crystal, symmetry, functional, bulk modulus B_0 [GPa], experimental value
cubic Dy6Cu16Al7, "Fm-3m, #225", r2SCAN, 104, -
orthorhombic PtCuPTe2, "Cmc2_1, #36", PBEsol, 103, -
cubic Sr4CuFe3O12, "Im-3m, #229", r2SCAN+U, 148, -
ZrTi2Ge, Cmcm, r2SCAN, 126, -
orthorhombic KNOF2, "Pnma, #62", r2SCAN, 19, -
rhombohedral ZnTiCl6, "R-3, #148", PET-MAD-S 1.6 (machine-learned potential), 33, -
monoclinic PrCuS2, "P2_1/c, #14", r2SCAN, 78, -
tetragonal Mg4PdCu, "I422, #97", PET-OMat-S (machine-learned potential), 58, -
orthorhombic ZnAlSbTe, "Pmn2_1, #31", r2SCAN+rVV10, 54, -
tetragonal Ti2Mn2RhIrGe2, "P-4m2, #115", r2SCAN, 231, -
C54 TiSi2, -, RPBE, 136, "bulk modulus 148.9 GPa (single crystal, Hill average of Nakamura's measured elastic constants)"
monoclinic SrFe2O4, "P2_1, #4", r2SCAN, 63, -